First-principles data

Task: estimate the LDA (VWN) result for MnCoAs4 (space group P2/m, #10).
Answer: calculated band gap 0.0 eV

Q: What does HSE06@PBE give for Al3P2Sb (space group I-4m2, #119) (+1.6% biaxial strain in the (001) plane, other dimensions held)?
A: The calculated band gap is 1.7 eV.

Q: What does DFT-HSE06 give for Na2PdH3 (space group Cmmm, #65)?
A: The calculated band gap is 0.5 eV.

Q: What does GW (G0W0@r²SCAN) give for BeSO4 (space group Cc)?
A: The calculated band gap is 10.8 eV.

Task: estimate the DFT-HSE06 result for Zn2CoO3 (space group Cmc21, #36).
Answer: calculated band gap 2.0 eV

Q: What does DFT-HSE06 give for Cs2InBiF6 (space group Fm-3m, #225)?
A: The calculated band gap is 2.7 eV.

As measured, unstrained BP (F-43m) has a band gap of 2.0 eV (298 K).
Q: What does GW (G0W0@PBE) give for zinc-blende BP (space group F-43m) (+0.75% biaxial strain in the (110) plane)?
A: The calculated band gap is 1.9 eV.

Q: What does DFT-r2SCAN give for TaNb6Bi (space group Pm-3)?
A: The calculated band gap is 0.0 eV.

Task: estimate the PBEsol0 result for MoAsBr (space group R3m, #160) (at 1 GPa).
Answer: calculated band gap 1.5 eV

Experimentally, CaF2 (Fm-3m) has a band gap of 12.0 eV (fluorite).
Q: What does DD-r²SCANH give for CaF2 (space group Fm-3m, #225)?
A: The calculated band gap is 12.7 eV.

Q: What does DFT-PBEsol give for ScAlN2 (space group P4/nmm, #129)?
A: The calculated band gap is 0.1 eV.

Measurements on unstrained TiSi2 (Fddd) find a band gap of 0 eV (a metal, no gap).
Q: What does DFT-PBE give for C54 TiSi2 (+1.5% uniaxial strain along [010], other dimensions held)?
A: The calculated band gap is 0.0 eV.

Task: estimate the WC result for half-Heusler ZrPtGe (space group F-43m, #216) (on the lattice of TiPtGe).
Answer: calculated band gap 1.6 eV

Task: estimate the DFT-HSE06 result for Cs2K3Zn5As5 (space group Amm2, #38).
Answer: calculated band gap 1.1 eV

In the lab, ZnSb (Pbca) shows a band gap of 0.56 eV (298 K, from conductivity slope or optical absorption edge, not stated which).
Q: What does DFT-HSE06 give for CdSb-type ZnSb?
A: The calculated band gap is 0.6 eV.

Task: estimate the vdW-DF-cx result for ScGaN2 (space group R-3m, #166).
Answer: calculated band gap 0.8 eV